Cu₂Ga₃ [P-3m1], +0.75% uniaxial deformation along [0001]; HSE; lowest zone-center optical phonon frequency (negative if imaginary): 84.43 cm-1
Ca2Al2O5 [Ima2]; a hybrid's calculation of manganese's light (HSE06 ΔSCF on r2SCAN+U's structure, scaled to measurement); Mn²⁺ emission energy: 1.941 eV